Calculated properties

Calculations on a Mg interstitial in a-O₇₁.₄₃Ta₂₈.₅₇ (avg. over sites) with HSE06 (remark: this method failed its lab check; a learned potential made the glass; the carrier often lies away from the defect) yield a (2+/+) double donor level above the valence band of 4.32 eV, a (2+/+) double donor level below the conduction band of 0.57 eV, a (+/0) donor level above the valence band of 4.39 eV, a (+/0) donor level below the conduction band of 0.50 eV, a (2+/0) transition level above the valence band of 4.35 eV and a (2+/0) transition level below the conduction band of 0.53 eV.

With r2SCAN, we obtain for MgAg₂Sb (I4/mmm) a zz component of the Sb electric-field-gradient tensor in its principal axis system of 29.2 ×10²¹ V/m², a ηQ(Sb) of 0.00, a magnitude of the Sb quadrupole coupling constant of 384 MHz and a max. NQR freq. (Sb) of 115 MHz.

With G0W0+BSE, we obtain for GeS₂ (germanium disulfide) (I4̄2d) a binding energy Eb of the lowest-energy direct exciton of 0.569 eV, a photon energy of the first optically allowed exciton resonance of 3.881 eV and a refractive index at λ = 589 nm from the Bethe–Salpeter equation of 2.451. As measured, GeS2 (amorphous) has a refractive index of 2.2 (at 589 nm).

Calculations on C₂₆H₁₆N₈O₄ (P1̄) with r2SCAN + SOC yield a valence-band spin splitting of 0.00 meV, a valence-band spin-splitting constant of 0.00 eV Å, a spin-orbit-induced spin splitting in the conduction band of 0.00 meV and a conduction-band spin-splitting coefficient α of 0.00 eV Å.

Calculations on RbK₃Ag₂Sb₂ (Pm) with r2SCAN+rVV10 yield an energy offset between the first and second valence bands of 0.25 eV.

Calculations on Ca₇Bi₃O₂ (I4/mmm) (using the Sr₇Bi₃O₂ cell parameters) with MACE-MPA-0 (machine-learned potential) yield a bulk elastic modulus of 22 GPa.

With PBEsol, we obtain for Sc₅As₄Se (I4/m) a density of states within about 0.2 eV of the Fermi energy of 0.213 states/eV per atom.

With r2SCAN, we obtain for VFe2Pt2 (C2/m) a net spin moment of 0.90 μ_B/atom.

With r2SCAN, we obtain for Rb₃Sr(BO₃)₂ (P3̄m1) an interband ε2 at 3 eV of 0.00 and an interband ε2 at 5 eV of 0.08.

With r2SCAN, we obtain for MgAu₂Zn₄ (P4₂/mnm) a magnitude of the Zn quadrupole coupling constant of 13.5 MHz and a max. NQR freq. (Zn) of 3.95 MHz.

With r2SCAN, we obtain for Sr2GdCu2RuO8 (P4/mmm) a modulus of rigidity (G) of 74.1 GPa, a Young modulus of 191 GPa, a ν of 0.29, a theoretical density of 6.71 g/cm^3, a bulk modulus of elasticity of 143 GPa and an elastic anisotropy (universal index) of 0.67. As measured, it has a bulk modulus of 147 GPa (tetragonal, powder, Birch-Murnaghan fit to 32 GPa, with pressure derivative 8.5, synchrotron XRD).

With LDA, we obtain for Co₂C (dicobalt carbide) (Pnnm) (under uniaxial strain of +2.4% in the [100] direction, other dimensions fixed) a calculated band gap of 0.00 eV.

Calculations on orpiment (arsenic trisulfide) with r2SCAN yield a longitudinal sound velocity of 2.86 km/s, a transverse sound velocity of 1.67 km/s and a Debye temperature θD of 162 K. When As2S3 (amorphous) is measured, the longitudinal speed of sound is 2.6 km/s (298 K), the transverse speed of sound is 1.49 km/s (290 K) and the Debye temperature is 450 K (calorimetric, glass, from Cp-T curves up to Tg, ±50 K, heat capacity curves).

Calculations on C₉H₈MnO₈ (P1̄) with r2SCAN+rVV10 shifted to the HSE06 gap yield a refractive index at 589 nm in a direction 21° from the a axis of 1.61, a real part of the refractive index at 589 nm with the electric field 21° off the b axis of 1.84 and a refractive index at 589 nm at 22° to the c axis of 1.95.

Calculations on Y₂MgZrO₆ (P2₁/c) (300 K) with r2SCAN yield a cubic anharmonic force as a percentage of the harmonic force at classical thermal displacements of 14, a four-phonon scattering as a percentage of all scattering of heat-carrying phonons of 11 and a Wigner coherence term as a percentage of total κL of 16.

Calculations on BiFeO4 (I41/a) with r2SCAN+U yield a zz component of the Bi electric-field-gradient tensor in its principal axis system of 24.6 ×10²¹ V/m², a ηQ(Bi) of 0.00, a magnitude of the Bi quadrupole coupling constant of 251 MHz, a max. NQR freq. (Bi) of 41.9 MHz, a zz component of the Fe electric-field-gradient tensor in its principal axis system of 8.27 ×10²¹ V/m² and a ηQ(Fe) of 0.00.

With r2SCAN+U, we obtain for Ni₂ZrSnO₆ (R3) (300 K) a frequency at which the normalised accumulated lattice thermal conductivity for 100 nm crystallites reaches 50% of 95 cm-1 and a frequency at which the normalised accumulated lattice thermal conductivity for 100 nm crystallites reaches 90% of 226 cm-1.

With r2SCAN, we obtain for Ir₃Si₄ (Pnma) (600 K) a frequency at which the normalised accumulated lattice thermal conductivity for 100 nm crystallites reaches 50% of 74 cm-1 and a frequency at which the normalised accumulated lattice thermal conductivity for 100 nm crystallites reaches 90% of 150 cm-1.

With r2SCAN, we obtain for GaIrS (Pmn21) a frequency of the most intense Raman mode of 380 cm-1, a % of total integrated Raman intensity in the dominant peak of 28, a scattering efficiency of the most intense Raman band of 20000 ×10⁻⁹ per cm per sr, a total Raman scattering efficiency S of 70000 ×10⁻⁹ per cm per sr and an average ion-clamped dielectric constant of 17.12.

Calculations on a LiRhF₆(011̄2) slab (R3̄) (F termination above 2 F, from the bulk band edges) with r2SCAN yield an E_vac − E_CBM of 8.34 eV.

With HSE06, we obtain for the (100) surface of TaRuRhGa (I-4m2) (10.3 Å film) an E_vac − EF of 4.64 eV.

Calculations on NdB₂C₂ (P4/mbm) with r2SCAN yield a ratio of absorption cross-section to particle volume for a small sphere suspended in water at wavelengths of 400 to 700 nm of 21 μm²/μm³ and a ratio of absorption cross-section to particle volume for a small sphere suspended in water at wavelengths of 700 to 1350 nm of 19 μm²/μm³.

With r2SCAN, we obtain for Pd₆AuZn₂ (P4₂/mnm) an interband ε2 at 0.5 eV of 61, an interband ε2 at 0.75 eV of 67, an interband ε2 at 1 eV of 53, an interband ε2 at 1.25 eV of 36, an interband ε2 at 1.5 eV of 27 and an interband ε2 at 2 eV of 18.

With r2SCAN+rVV10, we obtain for stannite copper magnesium tin sulfide a bulk elastic modulus of 74 GPa.

With r2SCAN, corrected for spin-orbit coupling, we obtain for C15 ScIr2 (Fd-3m) a formation energy of -0.82 eV/atom. In experiments on it, the formation enthalpy is -198.9 kJ/mol (powder, direct synthesis calorimetry).

Calculations on AsClF2 (Ama2) with r2SCAN+rVV10 yield a shortest As–F bond length of 1.75 Å and a shortest As–Cl bond length of 2.18 Å.

Calculations on Rb₄VTe₄ (P4₂/nmc) with r2SCAN+rVV10 yield an occupation n_5p per Te atom of 4.9 and a mean energy of the filled tellurium 5p states measured from the valence band edge of -1.68 eV.

Calculations on a PbTiO₄(100) slab (Pca2₁) with HSE06, as a correction to r2SCAN+rVV10 yield a surface HSE06-calculated ionization energy (IE) of 8.32 eV and a surface electron affinity (EA) from the HSE06 hybrid functional of 5.82 eV.

Calculations on Cs2KIrH6 (Fm-3m) with HSE06 yield a lowest zone-center optical phonon frequency (negative if imaginary) of 67.74 cm-1.

Calculations on C12H32Cl2MgN4O6 (P-1) with r2SCAN+rVV10 yield an occupation n_2p per N atom of 2.9, a mean energy of the filled nitrogen 2p states measured from the valence band edge of -4.19 eV, an occupation n_1s per H atom of 0.6, a mean energy of the filled hydrogen 1s states measured from the valence band edge of -5.08 eV, an occupation n_2p per C atom of 2.8 and a mean energy of the filled carbon 2p states measured from the valence band edge of -5.06 eV.

With r2SCAN, we obtain for Sr3HfRuO7 (I4mm) a spin polarization of the current of -54 %.

Calculations on Nb₄CrMn₃ (P4/mmm) with PBEsol yield a net spin moment of 0.03 μ_B/atom.